[measured] KH7C3O3 (C2/m, 56 atoms per cell, 173 K, diffraction): volume of the unit cell = 496.4 Å³
[measured] AuPb2 (Fe2B type, I4/mcm, 12 atoms per cell): volume of the unit cell = 301.6 Å³
[measured] SrTiO3 (Pm-3m, Z = 1, powder, X-ray diffraction): volume of the unit cell = 59.61 Å³
[measured] Bi4RuI2 (I4/m, 28 atoms per cell): volume of the unit cell = 938.7 Å³
[measured] TaCl5 (C2/m, 72 atoms per cell, 193 K, diffraction): volume of the unit cell = 1900 Å³
[measured] Ni2Si (NiAs type, P63/mmc, Z = 2): volume of the unit cell = 61.15 Å³
[measured] MgCO3 (R-3c, hexagonal axes, Z = 6, diffraction): volume of the unit cell = 278.8 Å³
[measured] La5Ga3 (P4/ncc, Z = 4, diffraction): volume of the unit cell = 960.5 Å³